Crystal  Space group  Case  Functional  Remark  Result  lab value
monoclinic HfO2  P21/c  Al on Hf's site next to Si on Hf's site  PBE0  -  (0/-) defect level above the top of the valence band 1.38 eV  -
CaPt₂InGe  P4/nmm  -  r²SCAN  -  width of the hyperbolic frequency range 0.00 eV; mean imaginary part of the interband dielectric function from 800 to 2500 nm 34  -
Mg₃ZnO₄  P-6m2  -  HSE  -  calculated lowest direct band-gap energy E_dir 4.492 eV  -
B1 ErAs(100) grown on half-Heusler ZrCoBi(100)  -  -  r²SCAN+rVV10  this method failed a lab check: work of separation  separation work 1.77 J m-2  -
cubic ZnAl₂O₄(111)/hexagonal MoSe₂(0001) heterojunction  -  -  r²SCAN+rVV10 with HSE06 band edges  -  band offset VBM(ZnAl₂O₄) − VBM(MoSe₂) -0.301 eV; band offset CBM(ZnAl₂O₄) − CBM(MoSe₂) 4.34 eV  -
CuCdAlSe₃  Cm  -  TASK  -  calculated VBM–CBM gap 1.30 eV  -
Nb₂RuB₂  P4/mnc  -  GGA-PBEsol  -  enthalpy of formation -0.67 eV per atom  -
RbCu(BF₄)₂  R-3  -  r²SCAN  -  in-plane (ab) electron effective mass 0.71 m_e; electron mass parallel to the c-axis 0.78 m_e  -
Ti5CoSn3  P63/mcm  -  r²SCAN  -  distance between the nearest titanium and cobalt atoms 2.50 Å; Ti–Ti nearest-neighbor distance 2.74 Å; distance between the nearest titanium and tin atoms 2.81 Å  -
AgZnAsO4  I-4  N on O's site, in equilibrium with the phases into which the crystal would decompose  r²SCAN with HSE06 band edges  -  defect formation energy at mid-gap 4.08 eV  -
YV₂Al₂₀  Fd-3m  -  r²SCAN  -  lightness in the CIE L*a*b* color space 85; redness (a*) 0.00; yellowness (b*) 2; chroma C* 2  -
Sc₆CoNi₅  Cmmm  -  r²SCAN  -  Sc 3d contribution to N(EF) in states per eV per Sc atom 0.41; Co 3d contribution to N(EF) in states per eV per Co atom 0.22; Ni 3d contribution to N(EF) in states per eV per Ni atom 0.37  -
Pt₂CrSe₆  C2/m  at a temperature of 300 K  r²SCAN+rVV10  -  median MFP of heat-carrying phonons 46 nm; median speed of heat-carrying phonons 1.9 km s⁻¹; median phonon lifetime (heat-carrying modes) 21 ps  -
LaYO₂(CN₂)  P3m1  -  r²SCAN  -  frequency of the strongest IR mode 2110 cm-1; IR intensity of the most intense mode 3945 km/mol; IR intensity summed over all modes 8236 km/mol; highest infrared-active longitudinal optical mode frequency 2206 cm-1  -
Ca₂Mn₃O₈  C2/m  -  r²SCAN  -  enthalpy of formation -2.52 eV per atom  -
Ge₂P₂S₆  P2₁/c  -  r²SCAN  -  Vzz(Ge) -8.75 ×10²¹ V/m²; EFG asymmetry (Ge) 0.56; Ge quadrupolar coupling magnitude 41.5 MHz; max. NQR freq. (Ge) 6.73 MHz; Vzz(P) -0.48 ×10²¹ V/m²; EFG asymmetry (P) 0.92  -
CaYCo  C2/m  -  r²SCAN  -  resistivity–mean free path product along the worst axis 52.9 ×10⁻¹⁶ Ω m²  -
Pd₃Pb  Pm-3m  -  BEEF-vdW, with its ensemble's spread  -  enthalpy of formation -0.29 eV per atom  formation enthalpy -118 kJ/mol (by direct synthesis calorimetry)
HoTa₃O₉  P2₁/m  -  r²SCANh  -  volumetric mass density 8.92 g/cc; decomposition energy ΔEd (compound minus competing phases) 2 meV atom⁻¹  -
Ta3WIr4  Pmmm  Au substituting for Ir (next to 4 Ir, 6 Ta and 2 W), 1 in 16  LDA  -  density of states within about 0.4 eV of the Fermi energy 0.637 states/eV per atom  -
FrPdF₃  Pm-3m  -  r²SCAN  -  electron effective mass m* 1.90 m_e  -
Hf2CuAl3  R-3m  -  r²SCAN  -  stiffness coefficient c11 264 GPa; stiffness coefficient c12 61.3 GPa; stiffness coefficient c13 73.3 GPa; stiffness coefficient c33 266 GPa; stiffness coefficient c44 94.5 GPa; stiffness coefficient c14 -6.9 GPa  -
NaLiTeO4  I-4  +0.8% uniaxial strain along [110]  G0W0+BSE  -  binding energy of the lowest zero-momentum exciton 2.681 eV; energy of the first bright exciton 5.382 eV; 589 nm refractive index with excitonic contributions included 1.583  -
Ca₂Ir₅SnSi₂  P4/mbm  -  r²SCAN  -  Vzz(Si) -1.90 ×10²¹ V/m²  -
KIn₂GaBr₄  P2/m  -  r²SCAN+rVV10  -  energy separation ΔE to the next valence band 0.91 eV  -
NbCrGe  P-62m  -  r²SCAN  -  Cr quadrupolar coupling magnitude 2.61 MHz; max. NQR freq. (Cr) 1.34 MHz  -
WPt₆Cu₅  Cmmm  neutral V_Cu center, 2d site (0, 0, 0.5), under Cu-rich conditions  r²SCAN  -  energy of formation 0.89 eV  -
NaCu2NbS4  Ama2  -  r²SCAN  -  energy separation ΔE to the next valence band 0.00 eV  -
Ba₆N₃HBr₂  P-3m1  -  r²SCAN+rVV10 shifted to the HSE06 gap  -  static refractive index n(0) 2.27; high-frequency dielectric constant 5.15; refractive index at 589 nm 2.50; static electronic birefringence 0.001; refractive-index anisotropy at 589 nm 0.022; lowest photon energy with direct absorption coefficient α_dir ≥ 1 μm⁻¹ 2.32 eV  -
Mg(N₃)₂·6H₂O  Fmmm  -  r²SCAN+rVV10  -  electron effective mass m* 2.00 m_e  -
Li₃CoCr₃O₈  R-3m  -  HSE  -  calculated VBM–CBM gap 2.30 eV  -
PtS₂/HfSSe bilayer  -  -  r²SCAN+rVV10  -  interface binding energy 14.34 meV/Å²; interlayer separation 3.416 Å; interfacial dipole 0.007 eV  -